First-principles data

## Sr3TcN3 in R-3
r2SCAN results
R(450 nm): 25 %
R(550 nm): 20 %
R(633 nm): 23 %
R(650 nm): 25 %

## tetragonal AuCu3Pt2 in No. 123
r2SCAN results
plasma energy: 6.74 eV
root-mean-square Fermi velocity: 7.85 ×10⁵ m/s
figure of merit ρ_0λ: 8.97 ×10⁻¹⁶ Ω m²
lowest plasma frequency ω_p: 6.28 eV
maximum plasma frequency: 6.96 eV
resistivity scaling figure of merit ρλ for the best axis: 8.06 ×10⁻¹⁶ Ω m²

## orthorhombic WBiO4 in No. 63
HSE06 results
theoretical energy gap: 0.00 eV

## monoclinic Au2Cs6H3Cl in No. 12
r²SCAN+rVV10 results
mean Cs Bader volume: 40.0 Å^3
mean Au Bader volume: 38.9 Å^3
mean H Bader volume: 20.5 Å^3
mean Cl Bader volume: 38.7 Å^3

## monoclinic PuSO7Te in No. 14
r²SCAN+rVV10 results
magnetisation μ_0M: 0.36 T

## cubic Cr4NiCuSe8 in No. 216, pair of Cu_Ni and Ni_Cu antisite defects, charge: 0
r2SCAN results
site-exchange energy for two neighboring atoms: 0.09 eV

## Co2Sn3S3 in R-3
r2SCAN results
shear modulus: 68.4 GPa
modulus of elasticity: 167 GPa
Poisson's ratio σ: 0.22
calculated density: 6.29 g/cm3
modulus of hydrostatic compression: 99.3 GPa
A_U: 0.16

## Na2(HPO3F)2·5H2O in C2/c
r²SCAN+rVV10 results
elastic stiffness constant C11: 64.0 GPa
elastic stiffness constant C12: 25.8 GPa
elastic stiffness constant C13: 18.0 GPa
elastic stiffness constant C22: 34.5 GPa
elastic stiffness constant C23: 12.3 GPa
elastic stiffness constant C33: 28.0 GPa

## SrAu5Zn in I-4m2
HSE06 results
theoretical energy gap: 0.00 eV

## cubic AlVFe2(110) surface in No. 225, outermost layer AlVFe2, subsurface AlVFe2, from the bulk band edges
HSE06 results
surface ionization potential (IP): 5.36 eV

## Cu3POSe3 in Cm, Se vacancy, site 2a at 1.0 0 0.36, in the growth that favours it most
r²SCAN with HSE06 band edges results
remark: further charges may be stable
formation energy with the Fermi level at midgap: 1.38 eV

## tetragonal Al5RuSc in No. 123
vdW-DF2 results
ΔH_f: -0.55 eV atom⁻¹

## cubic NiFeMnSi in No. 216
r2SCAN results
maximum local moment m_max: 3.19 μ_B
magnetisation μ_0M: 1.31 T
absolute spin polarisation at the Fermi level: 100 %
E(lowest non-FM order) − E(FM): 78 meV per magnetic atom

## Ba3PbF8 in I4/mmm
r²SCAN shifted to the HSE06 gap results
long-wavelength limit of the optical refractive index n_∞: 1.58
clamped-ion dielectric permittivity ε(∞): 2.51
RI at 589 nm: 1.60
static electronic birefringence: 0.000
optical anisotropy Δn (589 nm): 0.000
Abbe number (ν_d): 59

## Ba2Pd4SnSb3 in C222, Ni substituting for Pd (site 2 of 3), 1 in 12
r²SCAN+rVV10 results
density of states N(E) averaged over approximately E_F ± 0.4 eV: 0.502 states/eV per atom

## orthorhombic HgCaBaP2 in No. 36
r²SCAN+rVV10 results
ΔH_f: -1.05 eV atom⁻¹

## ilmenite-type VCuO3 in No. 148
HSE06 with spin–orbit coupling results
S_undoped(900 K) with DOS scattering: -473 μV K⁻¹

## hexagonal NiSmAs in No. 187
r2SCAN results
bulk elastic modulus: 114 GPa

## tetragonal FeCu2SiS4 in No. 121
HSE06 results
remark: not the ground state
direction-averaged hole mass m_h (harmonic mean): 0.565 m₀
largest local magnetic moment (spin contribution): 3.542 μ_B
lab value: FeCu2SiS4 (Pmn21): ordered moment = 2.9 μB (for Fe, give or take 0.1, at 2 K, by neutron diffraction, on a powder)

## hexagonal Al6Ag4Ca in No. 187
r2SCAN results
abs. cross section per particle volume (small sphere in water, 400–700 nm): 13 μm²/μm³
abs. cross section per particle volume (small sphere in water, 700–1350 nm): 3.3 μm²/μm³

## tetragonal In2CaF4 in No. 139
rev-vdW-DF2 results
ΔH_f: -2.77 eV atom⁻¹

## spinel In2ZnO4(100) surface in No. 227
r2SCAN results
surface ionization potential (IP): 6.06 eV

## orthorhombic PbCsBr3 in No. 63
HISS+SOC results
theoretical E_g (direct): 3.099 eV

## triclinic C17H11NdO11 in No. 2
r²SCAN+rVV10 results
effective electron mass at 9° to the [11−1] direction: 8.3 m₀
effective electron mass at 19° to the [1−1−1] direction: 9.1 m₀
electron mass 24° off the a-axis: 21 m₀